DFT results

Formula; Space group; System; lab value; Functional; Bulk modulus [GPa]
rocksalt scandium monosulphide; Fm-3m, #225; -; -; DFT-PBE; 101
Zn3MgSe4; I-42m, #121; -; -; DFT-PBEsol; 60
ilmenite-type magnesium metatitanate; -; -; bulk modulus 161 GPa (single crystal, high-pressure single-crystal X-ray diffraction); PET-OMAD-S (machine-learned potential); 168
Zr2PbBaO6; R3, #146; -; -; DFT-PBE; 107
SrPbMo2O8; I-4; -; -; DFT (LDA); 86
Mg8Si3Ge; Pm-3m, #221; -; -; DFT-PBEsol; 55
δ-phosphorus(V) nitride; -; -; P3N5 (Imm2): bulk modulus 130.3 GPa (powder, high-pressure XRD); DFT-r2SCAN; 317
wurtzite CdS; P63mc; -; bulk modulus 59 GPa (hexagonal, 293 K, polycrystal average from single-crystal data); DFT-PBEsol; 62
AlWC2; P3m1, #156; -; -; PET-MAD-S 1.6 (machine-learned potential); 159
cristobalite-type BPO4; I-4; +0.5% biaxial strain in the (110) plane; BPO4 (I-4): bulk modulus 56 GPa (powder, high-pressure X-ray diffraction); DFT-PBEsol; 56
Cr3BC; Cmcm; -; -; DFT-r2SCAN; 205
Ge2C; I41/amd, #141; -; -; PET-OMAD-S (machine-learned potential); 119
Ta4Pb3O13; R3m, #160; -; -; DFT-r2SCAN; 125
TaNb; Pm-3m, #221; -; -; DFT-r2SCAN; 189
rocksalt lead(II) telluride; -; -; bulk modulus 39.76 GPa (NaCl-type, 298 K, adiabatic); DFT (LDA); 49
inverse perovskite InTi3N; -; -; -; DFT-PBEsol; 167
Zn3CdS4; Cm, #8; -; -; PET-OMAD-S (machine-learned potential); 71
alpha-strontium; -; -; bulk modulus 12 GPa (fcc); DFT-PBEsol; 12
MnSiB; Pmn21; -; -; DFT-PBE; 200
Ti4NbGaTe2; C2/m; -; -; DFT-r2SCAN; 134
Ga2CoRu; P4/mmm, #123; -; -; PET-OMAD-S (machine-learned potential); 191
TaTi2ZrN4; P4mm, #99; -; -; DFT-r2SCAN; 288
RuAl; P63/mmc, #194; in the unit cell of AlCu; unstrained RuAl (Pm-3m): bulk modulus 208 GPa (polycrystal, experimental column of Table 8); DFT-PBEsol; 247
Zn2MgSe3; I-4m2, #119; -; -; DFT-PBEsol; 59
Rh4Pt4In2P; P4/mmm; -; -; DFT-r2SCAN; 221
CdBi2Se4; C2/m, #12; -; -; r2SCAN+rVV10; 37
ZnNa2H4; Fddd, #70; -; -; DFT-PBE; 23
NbZrC2; P4/mmm, #123; -; -; PET-OMAD-S (machine-learned potential); 248
zincblende zinc(II) selenide; F-43m, #216; +2.25% biaxial strain parallel to (001); unstrained ZnSe (zincblende, F-43m): bulk modulus 62.4 GPa; DFT-PBEsol; 61
InTl2Rb2; P1, #1; -; -; r2SCAN+rVV10; 18
GaB5P6; P31m, #157; -; -; PET-OMat-S (machine-learned potential); 135
PtLi2Si3; P63/mmc, #194; -; -; DFT-r2SCAN; 116